Table 1. First electron affinity of some elements
Element	EA (kJ/mol)
phosphorus	72
magnesium	unbound
tungsten	79
aluminum	42